Simulation summary

HSE06 predicts that rhombohedral CsZr3F13 (space group R-3m, no. 166) has a calculated band gap of 8.02 eV.
r2SCAN gives rhombohedral LaNi4As2 (space group R-3m, no. 166) a calculated band gap of 0.00 eV.
HSE06 predicts that tetragonal K2InCl4F (space group P4/mmm, no. 123) has a calculated band gap of 4.86 eV.
HSE06 predicts that RbSm(CO3)2 (space group C2/c) (remark: 4f levels left out) has a calculated band gap of 6.17 eV.
HSE06 predicts that CaScCuTe3 (space group P21/m) has a calculated band gap of 0.94 eV.
r2SCAN predicts that trigonal ScZnAlGe2 (space group P3m1, no. 156) has a calculated band gap of 0.00 eV.
DD-r2SCANH with spin-orbit coupling predicts that monoclinic Cu2ZrSe3 (space group C2/m, no. 12) has a calculated band gap of 0.94 eV.
In the lab, GeSe (Pnma) at ambient pressure shows a band gap of 1.08 eV (powder, optical reflectance). LDA predicts that rock-salt GeSe (space group Fm-3m) (at 2 GPa) has a calculated band gap of 0.00 eV.
HSE06 predicts that monoclinic Eu3Re2O10 (space group C2/m, no. 12) has a calculated band gap of 0.00 eV.
HSE06 predicts that C16H24N6O10 (space group P-1) has a calculated band gap of 2.14 eV.
HSE06 gives Ag2CuSbTe4 (space group I-42m) a calculated band gap of 0.00 eV.
PBEsol gives In3P2Sb (space group P31m) a calculated band gap of 0.00 eV.